DFT results

DFT-PBE run on Ag2Ba9S8 (space group R-3m) finished: formation energy per atom = -1.8 eV/atom
r²SCAN+U run on AcFeO3 (space group Pm-3m) finished: highest magnetic moment on any atom = 3.90 μB, volume magnetization μ_0M = 0.00 T, ferromagnetic stabilization energy relative to the lowest competing magnetic order = -310 meV per magnetic atom
DFT-r2SCAN run on KRuO2(OH) (space group I41/amd) finished: highest magnetic moment on any atom = 1.02 μB, volume magnetization μ_0M = 0.00 T, ferromagnetic stabilization energy relative to the lowest competing magnetic order = -78.1 meV per magnetic atom
GW (G₀W₀@PBE) run on MgTe (space group Fm-3m) finished: theoretical direct band gap = 3.179 eV [observed: MgTe (F-43m): band gap 3.67 eV (2 K)]
PET-OMat-S (machine-learned potential) run on NiCu2Al (space group F-43m) finished: modulus of rigidity (Hill average) = 33.87 GPa, E_Hill = 94.50 GPa, second-order elastic constant C11 = 151.9 GPa, second-order elastic constant C12 = 149.4 GPa, second-order elastic constant C44 = 106.8 GPa, isotropic Poisson ratio (VRH) = 0.395
DFT-PBEsol run on YNi2Si2 (space group I4/mmm) finished: density of states within about 0.2 eV of the Fermi energy = 0.616 states/eV per atom, modulus of rigidity (Hill average) = 76.98 GPa, E_Hill = 196.9 GPa, second-order elastic constant C11 = 252.3 GPa, second-order elastic constant C12 = 73.43 GPa, second-order elastic constant C13 = 111.6 GPa
DFT-r2SCAN run on RbAlTiO4 (space group Pmm2) finished: D_calc = 3.12 g/cm^3, E_compound − E_competing phases = 27 meV/atom, atomisation energy per atom = 5.94 eV/atom
DFT-r2SCAN run on Ti3Cu4Si4 (space group Immm) finished: net magnetization = 0.1 μ_B/atom